Simulation summary

According to r2SCAN+rVV10, zircon-type BNbO4 has a volume of 8.8 Å³ per atom. When it is measured, the volume is 8.81 Å³/atom (diffraction).
At the r2SCAN with independent particles and G0W0's gap, where absorption reaches 1 per μm level, orthorhombic calcium titanate (gap: G0W0, wavelength: 589, thickness: 500) shows a photon energy at which absorption reaches 1 per μm of 4.29 eV.
According to GW (G0W0 from PBE), Li2S (lithium sulfide) in Fm-3m (on the lattice of Li2Se) has a computed band gap of 5.17 eV.
According to r2SCAN+rVV10, K2Li4S3 in I4/mmm has a density of 1.95 g/cm³, an energy above competing phases of 11 meV/atom and a cohesive energy of 3.40 eV/atom.
According to r2SCAN+rVV10, AgBa2F7 in C2/m has a density of 5.33 g/cm³ and a cohesive energy of 4.37 eV/atom.
At the DD-r2SCANH with spin-orbit coupling level, chalcopyrite copper aluminum ditelluride shows an excess of the least direct gap over the band gap by DD-r2SCANH of 0.00 eV.
At the a search for the first reaction (r2SCAN), in part estimated by learned potentials level, Eu3(PO4)2 (europium(II) phosphate) in R-3m (species: O2) shows an energy given off on taking up O2 of 6.82 eV per molecule and a mass that the first step takes up as O2 of 1.6 %.
According to r2SCAN, LaPd5 in P6/mmm has a density of 10.07 g/cm³, an energy above competing phases of -36 meV/atom, a cohesive energy of 4.67 eV/atom and a states at Fermi level of 0.99 per eV per atom.
At the r2SCAN+U level, Li4O7Ti3 in R3 (no spin) shows a volume of 8.8 Å³ per atom.
At the r2SCAN level, PdSb6 in R-3 (no spin) shows a formation energy of -0.06 eV per atom.
At the r2SCAN level, cubic Laves phase Ir2Y shows an electron-phonon coupling constant λ of 0.388 and an electrons' mean free path at 300 K of 3.827 nm.
At the revPBE level, HfN4Ti3 in Pm-3m (remark: doubtful: it includes the strain energy of another functional's geometry) shows a formation energy of -1.74 eV per atom.
At the r2SCAN, under hydrostatic pressure level, ZrO2 in P42/nmc shows a bulk modulus under hydrostatic pressure of 182 GPa.
According to r2SCAN+U, CuF6Fe in P-31c has a largest atomic moment of 4.01 μB, a magnetisation of 0.39 T and a lead of parallel spins over the best other order of -184 meV per magnetic atom.
According to PBE, antifluorite dicalcium germanide has a formation energy of -0.60 eV per atom.
According to r2SCAN, CaGe2Rh2 in I4/mmm has a volume of 17.9 Å³ per atom.